FeRh₄CuGa₂ (P4/mmm) was studied in r2SCAN, where its volume equals 13.2 Å³/atom.
Within r2SCAN, Hg₂As₃P (Pm) is found to have a volume of 26.7 Å³/atom.
Within LDA, ZnSe (at 0.5 GPa) is found to have a volume of 21.4 Å³/atom. Experiment gives ZnSe (F-43m) at ambient pressure a volume of 22.55 Å³/atom (diffraction).
Within r2SCAN, Li2Ba2UN4 (C2/m) is found to have a volume of 14.8 Å³/atom.
Within HSE06, TiPdGe (P-62m) (+0.8% uniaxial strain along [0001]) is found to have a volume of 15.5 Å³/atom. When unstrained TiPdGe (P-62m) is measured, the volume is 15.52 Å³/atom (293 K, diffraction).
Within r2SCAN+rVV10, RbGaSe2 (C2/c) is found to have a volume of 29.5 Å³/atom.
Within r2SCAN+rVV10, AcHTe (P-6m2) is found to have a volume of 25.4 Å³/atom.
Hg3Cd5S8 (R3m) was studied in PBEsol, where its volume equals 24.9 Å³/atom.
LaRu₂SiAs (I4mm) (at 6 GPa) was studied in PBEsol, where its volume equals 17.0 Å³/atom.
Be₂Si₂As₃P (C2) was studied in r2SCAN+rVV10, where its volume equals 18.2 Å³/atom.
Within HSE06, Cu₂InGaO₄ (R-3m) is found to have a volume of 12.3 Å³/atom.
MgZn₄SeTe₄ (R3m) (at 4 GPa) was studied in PBEsol, where its volume equals 25.9 Å³/atom.
KAlSbH (R3m) (+2% biaxial strain in the (0001) plane) was studied in PBEsol+D4, where its volume equals 25.7 Å³/atom.
BaSr3Hf2Se8 (Pm) was studied in MACE-MPA-0+D3(BJ) (machine-learned potential), where its volume equals 30.3 Å³/atom.
orthorhombic YFeO₃ (Pnma) was studied in r2SCAN+U, where its volume equals 11.3 Å³/atom. Measurements on it find a volume of 11.19 Å³/atom (diffraction).
CrMo2Ir6Zn3 (Cmmm) was studied in PBEsol, where its volume equals 13.8 Å³/atom.